Computed values

Formula; Space group; Case; Method; Remark; Computed energy band gap [eV]; measured
TaNbP2; Pmm2; +1.5% biaxial strain in the (010) plane, other dimensions held; HSE06; -; 0.00; -
C14H16N2O6; P-1; at 4 GPa; rSCAN; -; 1.69; -
Cu2B2O3I2; P321; -; r2SCAN; -; 2.42; -
Mo1 Nb2 Se6; C2/m; -; HSE06; -; 0.00; -
antifluorite Rb2O; Fm-3m; at 0.5 GPa; GW (G0W0 from HSE06); -; 3.30; -
Bi2 Ir1 Na1 O6; P2_1/c; -; HSE06; -; 1.42; -
Br5 In1 Pb2; P2_1/c; -; r2SCAN+rVV10; -; 2.65; -
Ti2Ni; I4/mmm; -; PBEsol; -; 0.00; -
1T-SnSe2; P-3m1; -; BLYP; it relaxed far from the starting structure; 0.72; band gap 1.2 eV (300 K, optical absorption)
C17H20O; Cc; -; HSE06; -; 4.51; -
Be1 Cd3 O4; Pmn2_1; -; HSE06; -; 1.85; -
C1 Cd1 N2; P2_1/c; on the lattice of HgCN2; HSE06; -; 2.92; -
La1 N2 Rh2 Sr1; P-4m2; -; vdW-DF-cx; -; 0.00; -
Mn2 Ni4 Zn3; C2/m; (001) slab, 22.1 Å film; AM05; -; 0.00; -
As1 Ca2 O7 V1; Cm; -; LDA; -; 3.49; -
Pd3 Pt1; Cmmm; -; HSE06; -; 0.00; -